DFT results

r2SCAN+rVV10 predicts that trigonal barium mercury bromide Ba2HgBr6 (P31m, trigonal) has an E_f of -1.75 eV/atom.

DFT (LDA) predicts that Sb substituting for Te (site 2 of 3) in W4S5Te3 (P3m1) (11.1% Sb) has a theoretical ε(lowest unoccupied) − ε(highest occupied) of 0.000 eV.

DFT-r2SCAN predicts that hexagonal strontium palladium boride SrPd3B2 (P6/mmm, hexagonal) has a width of the photon-energy range with indefinite permittivity of 0.00 eV, a CIELAB chroma C*ab of 9, a L* of 80, an a* of -5, a b* of 7 and a minimum principal-axis plasma energy ħω_p,min of 3.21 eV.

DFT-r2SCAN gives ZnIn3AsS4 (P1) an E_f of -0.70 eV/atom.

GLLB-SC predicts that marcasite FeS2 (Pnnm) (at 5 GPa) has a mh* (harmonic average over directions) of 0.662 mₑ.

DFT-PBEsol gives hexagonal niobium carbide NbC (P63/mmc, hexagonal) (on the lattice of NbN) an elastic stiffness c33 of 654.1 GPa, an elastic stiffness c44 of 95.27 GPa, an isotropically averaged Drude plasma energy of 5.740 eV, a Drude plasma frequency for light polarized in the basal plane of 5.102 eV, an intraband plasma energy for polarisation parallel to the c axis of 6.841 eV and a ρ0λ averaged over transport directions of 7.583 10⁻¹⁶ Ω m².

r2SCAN+D4 predicts that rhombohedral Sc2CBr2 (R-3m, rhombohedral) has a volume per atom of 20.1 Å³ per atom.

DFT-HSE06 predicts that tetragonal ordered HfCoSb0.5As0.5 (P-4m2, tetragonal) has a theoretical minimum vertical gap between the valence and conduction bands of 1.61 eV.

DFT-r2SCAN gives rhombohedral LaBO3 (R3m, rhombohedral) a magnetic moment per atom of 0.00 Bohr magnetons per atom.

DFT-PBE gives rhombohedral tantalum aluminum boride TaAl2B6 (R-3m, rhombohedral) a volume per atom of 8.9 Å³ per atom.

SevenNet-0 (machine-learned potential) gives cubic Rb2SiF6 (Fm-3m, cubic) a volume per atom of 17.7 Å³ per atom.

PET-MAD-S 1.6+D3(BJ) (machine-learned potential) predicts that orthorhombic B2NP (Amm2, orthorhombic) has a lowest zone-center optical phonon frequency (negative if imaginary) of 400.1 cm⁻¹.

DFT-r2SCAN predicts that monoclinic cesium tantalum vanadium oxide CsTaVO5 (C2/m, monoclinic) has a theoretical minimum vertical gap between the valence and conduction bands of 1.59 eV.

DFT-PBEsol gives tetragonal ruthenium tungsten nitride RuWN (P4/nmm, tetragonal) a lowest zone-center optical phonon frequency (negative if imaginary) of 83.84 cm⁻¹.

r2SCAN+rVV10 gives 1T-VCl2 a ρ of 3.20 g/cm^3, an energy relative to competing phases of -192 meV atom⁻¹ and a cohesive energy (E_coh) of 4.29 eV/atom. In experiments on it, the density is 3.09 g/cm³ (293 K) and the cohesive energy is 3.98 eV per atom (heats of formation).

GLLB-SC predicts that an ultrathin sheet of 1T-SnSSe (3 layers) has a theoretical bandgap energy of 1.35 eV. In experiments on SnSSe (alloy, P-3m1), the band gap is 1.59 eV (nanostructure, diffuse reflectance).

r2SCAN+rVV10 predicts that orthorhombic NOCl (Pnma, orthorhombic) has an E_f of -0.08 eV/atom.

DFT-r2SCAN gives CaAlGe (I41md) a volume per atom of 22.6 Å³ per atom.

DFT-PBE predicts that hexagonal ordered InGa0.5Al0.5O3 (P-6m2, hexagonal) (-0.8% uniaxial strain along [0001]) has a static k value of 11.8.

DFT-HSE06 predicts that orthorhombic lutetium tantalum oxide LuTaO4 (Pnc2, orthorhombic) has a magnetic moment per atom of 0.00 Bohr magnetons per atom.

DFT-r2SCAN gives tetragonal sodium zirconium oxide Na6ZrO5 (I4mm, tetragonal) a volume per atom of 13.2 Å³ per atom.

DFT-PBE gives the neutral v_N defect in spinel Hf3N4 (28-atom cell, N-rich) (remark: doubtful: it includes the strain energy of another functional's geometry) a defect formation energy of 3.92 eV.

DFT-PBE gives orthorhombic TiSiGe (Fdd2, orthorhombic) an electronic density of states near the Fermi level (within about 0.2 eV) of 0.359 states/eV per atom.

DFT-HSE06 gives tetragonal ordered YOBr0.5Cl0.5 (P4mm, tetragonal) a theoretical minimum vertical gap between the valence and conduction bands of 6.03 eV.